Calculated properties

1. GeO6SiSr2 in P4/mmm, no. 123, 1 + 1 superlattice: DFT-LDA directional harmonic mean hole mass ⟨1/mh*⟩⁻¹ 0.911 m0, median ħω of optical transitions 10.53 eV
2. SrZr0.25Hf0.75O3/La0.5Bi0.5Sc0.5Lu0.5O3 interface on PrScO3(001): a dielectric-dependent hybrid + SOC (remark: this method failed a lab check: barrier for electrons) conduction band offset (La0.5Bi0.5Sc0.5Lu0.5O3 relative to SrZr0.25Hf0.75O3) -1.098 eV
3. AlCoMn2 in F-43m, no. 216, +1.5% biaxial strain in the (110) plane: rev-vdW-DF2 net magnetization 1.78 μB per atom; vs experiment: unstrained AlCoMn2 (F-43m): saturation moment per atom 0.4825 μB (polycrystal, spontaneous magnetisation from isotherms at 2 K up to 10 T)
4. Ba3KLa4O24V8 in P4/mmm, no. 123, double counting: following, bands: r2scan, kelvin: 600: r2SCAN+DMFT at 600 K magnetic-ion share of the DMFT DOS at the gap edge where that share is smaller (0 if gapless or if a wide band sets the gap) 0.00 %
5. InN4ScY2 in P4/mmm, no. 123, -1.5% biaxial strain in the (001) plane: r2SCAN meta-GGA frequency of the lowest Γ-point optical mode (negative values denote imaginary frequencies) -187.7 cm-1
6. Li4NbO4 in I4/m, no. 87: r2SCAN meta-GGA average QTAIM charge of Li 0.89 e, average QTAIM charge of Nb 2.21 e, average QTAIM charge of O -1.44 e
7. HfTi3P2 in I4mm: optB88-vdW cell volume per atom 15.5 Å³/atom
8. PRuSb in Pmn21, no. 31: r2SCAN + SOC (remark: The undoped crystal's own electrons and holes change the coefficient by 10 μV/K or more up to 10¹⁸ per cm³ at 300 K, up to 10²⁰ at 600 K and up to 10²⁰ at 900 K, and the second set's often at heavier doping and lower temperature too. Those values hang on the gap, and on giving electrons and holes the same relaxation time. r2SCAN usually makes a gap too narrow. HSE06 gives these bands a gap of 0.61 eV) Seebeck coefficient α at 300 K without doping -11 μV K⁻¹, Seebeck coefficient α at 600 K without doping -8 μV K⁻¹, Seebeck coefficient α at 900 K without doping -1 μV K⁻¹
9. Cd4S2SeTe in I-4m2, no. 119: LAK cell volume per atom 24.4 Å³/atom
10. Mg5Pd2 in P63/mmc: r2SCAN meta-GGA interband ε2 at 3 eV 6.1, interband ε2 at 5 eV 2.7
11. Au2S2Sc7 in Imm2, no. 44: r2SCAN meta-GGA Sc 3d contribution to N(EF) in states per eV per Sc atom 0.77, Au 5d contribution to N(EF) in states per eV per Au atom 0.070, S 3p contribution to N(EF) in states per eV per S atom 0.032
12. In3Sn2 in Immm: r2SCAN meta-GGA C_abs/V of a small sphere in water (400–700 nm) 4.5 μm²/μm³, C_abs/V of a small sphere in water (700–1350 nm) 1.4 μm²/μm³
13. LiZn(CO3)(OH) in Pmn21, no. 31, Li-site vacancy: HSE06 hybrid DFT (remark: further charges may be stable) charge-state transition level (0/-) referenced to the VBM 0.75 eV, charge-state transition level (0/-) under the CBM 5.17 eV
14. Br4Fe3O4Sb2 in Cmce, no. 64: HSE06 hybrid DFT max. abs. magnetic moment per Fe atom (within atomic spheres) 3.31 Bohr magnetons
15. BaLi2Te2 in P-3m1, no. 164: r2SCAN+U ΔSCF, scaled to measurement estimated energy of the first Ce³⁺ 4f–5d absorption band 2.80 eV
16. ZrS3 in P21/m, -1% uniaxial strain along [100]: r2SCAN+D3(BJ) frequency of the lowest Γ-point optical mode (negative values denote imaginary frequencies) 83.15 cm-1